First-principles data

compound	space group	case	method	calculated band-gap energy [eV]	experiment
Nb-Ru-Ga compound NbRuGa	P63/mmc	-	r2SCAN	0.00	-
CuAu-ordered copper indium sulfide	P-4m2	(001) biaxial strain, ε = +0.8%	evGW0@r2SCAN	0.51	unstrained CuInS2 (I-42d): band gap = 1.53 eV (bulk)
AuInS2 (gold indium sulfide)	Pna21	-	RS-DDH	2.65	-
C2H10N2OS3W	P21/c	-	GW (G₀W₀@r2SCAN)	4.71	-
ZnSc2O (zinc scandium oxide)	R3m	-	HSE06	0.00	-
MgZnPb2Br8 (magnesium zinc lead bromide)	C2/m	uniaxial ε_[010] = -4.5%, ε_⊥ = 0	B1WC	3.28	-
maricite NaMnPO4	Pnma	-	r2SCAN+U	3.94	band gap = 5.18 eV (powder, UV-vis absorption)
Rb5GdO4 (rubidium gadolinium oxide)	Pmmn	-	r2SCAN+rVV10	1.97	-
Na2CuAg3Cl6	C2	-3.6% biaxial strain in the (100) plane, other dimensions held	HSE06	2.70	-
CaAuInGa	C2/m	-	r2SCAN	0.00	-
Li3CeNp2Se6 (lithium cerium neptunium selenide)	C2/m	-	r2SCAN	0.60	-
Li2BeSiTe4	I-4	-	HSE06	2.14	-
ZrTe	P4/nmm	-	rVV10	0.00	-
Rb4HfSe4 (rubidium hafnium selenide)	I-42m	(001) biaxial strain, ε = +0.75%	RS-DDH	4.25	-
MgV2(PO4)2(OH)2	P-1	-	HSE06	3.24	-
CuAl(SO4)2	C2/m	-	HSE06	4.85	-